With DFT (PBE), we obtain for CsBaPt4 (F-43m) a volume of 21.9 Å³ per atom.

In the lab, ZnO (P63mc) shows a volume of 11.90 Å³/atom (293 K, diffraction). With DFT (PBEsol), we obtain for ZnO (F-43m) a volume of 11.8 Å³ per atom.